First-principles data

When MnRb₂S₄Ti (No. 70) is calculated with hybrid DFT (HSE06), the theoretical least direct gap is 2.69 eV. We ran PBE+D3 on antifluorite K2Se (Fm-3m) and found that its theoretical least direct gap is 2.37 eV. We ran hybrid DFT (HSE06) on Bi₂CaK₂Yb (No. 115) and found that its theoretical least direct gap is 1.44 eV, its theoretical band gap with spin-orbit coupling is 0.86 eV and its theoretical least direct gap with spin-orbit coupling is 0.89 eV. When FMoNaO₃ (No. 11) is calculated with hybrid DFT (HSE06), the theoretical least direct gap is 4.82 eV and the theoretical band gap with spin-orbit coupling is 4.76 eV. When AlCrFeO₄ (No. 74) is calculated with hybrid DFT (HSE06), the theoretical least direct gap is 2.99 eV, the density is 4.70 g/cm³ and the energy above competing phases is -1 meV/atom. We ran hybrid DFT (HSE06) on Cs3Y3USe8 (R-3m) and found that its theoretical least direct gap is 2.38 eV. When BiGdO₃ (No. 194) is calculated with hybrid DFT (HSE06), the theoretical least direct gap is 2.57 eV. Experiment gives BiGdO3 (fluorite-type cubic, Fm-3m) a band gap of 2.25 eV (powder, UV-Vis diffuse reflectance). We ran hybrid DFT (HSE06) on BaEu₂O₈P₂ (No. 166) and found that its theoretical least direct gap is 3.76 eV.